Computed values

Nb3TeBr4Cl3 in P3m1 by r2SCAN+rVV10 → linear pressure coefficient of Eg 10.9 meV/GPa, calculated change in band gap per unit volumetric strain -0.21 eV, calculated slope of the minimum direct gap vs. ln(V/V0) -0.21 eV, bulk modulus B 19.4 GPa
Ti2Fe3Ge in R-3m, rhombohedral by r2SCAN → saturation magnetization 0.60 T, electron spin polarisation at εF 34 %
BaNdMn2O5 in P4/mmm, tetragonal by r2SCAN+U → abs(CQ) for Mn 1.43 MHz, position of the highest-frequency peak in the manganese NQR spectrum 0.428 MHz
MgAu2Zn2 in I4/mmm, tetragonal by r2SCAN → unscreened Drude plasma frequency ħω_p 6.89 eV, smallest eigenvalue of the unscreened plasma frequency tensor 6.68 eV, lowest plasmon energy 9.07 eV, Q_LSP (−ε′/ε″) at 633 nm 1.5, opaque-surface solar absorptance α_sol 23 %, daylight transmittance of a 10 nm film 28 %
VMnIr2 in P4/mmm, tetragonal by r2SCAN → average volume per atom 13.6 Å³/atom
NbMoPt6 in Pmm2 by r2SCAN → electronic density of states at the Fermi level N(EF) 0.55 per eV per atom
Ti2NAs in P63/mmc, hexagonal, Bi atom occupying a Ti lattice site (Bi_Ti), 1 out of 16 by mBEEF (remark: doubtful: it includes the strain energy of another functional's geometry) → ΔE_sub 7.09 eV
Al2Se3 in Imm2 by PET-MAD-S 1.6 (machine-learned potential) → average volume per atom 25.3 Å³/atom; vs measured: Al2Se3 (Cc): volume 24.63 Å³/atom (diffraction)
lithium neodymium tetraphosphate in C2/c, monoclinic by r2SCAN → bulk-to-shear modulus ratio 1.63, longitudinal speed of sound 5.62 km s⁻¹, transverse elastic wave velocity vt 3.27 km s⁻¹, average elastic wave velocity vm 3.62 km s⁻¹, Debye temperature 462 K, κ_min 1.2 W/mK
o-hafnia in Pca21, orthorhombic, Ta atom occupying a Hf lattice site (Ta_Hf) by HSE06 → metastable (1-/2-) charge transition level above the VBM 5.41 eV, metastable (1-/2-) charge transition level below the CBM 0.68 eV
Ca3MgS4 in P4/mmm by r2SCANh → magnetic moment 0.00 μB/atom
Sr6TiO8 in Fm-3m, cubic, Ti-on-Sr antisite defect (Ti_Sr) by r2SCAN with HSE06 band edges (remark: further charges may be stable) → E_ZPL (hole capture, initial charge +1) 3.77 eV, Franck–Condon relaxation energy on hole trapping by the +1 charge state 1.20 eV, mean phonon energy ħω for hole capture at q = +1 60 meV, lower limit on the Huang–Rhys factor for hole capture by a center of charge +1 19.9, classical energy barrier for hole capture by multiphonon emission at charge +1 1.37 eV, vertical emission energy for radiative hole capture by the +1 state 2.57 eV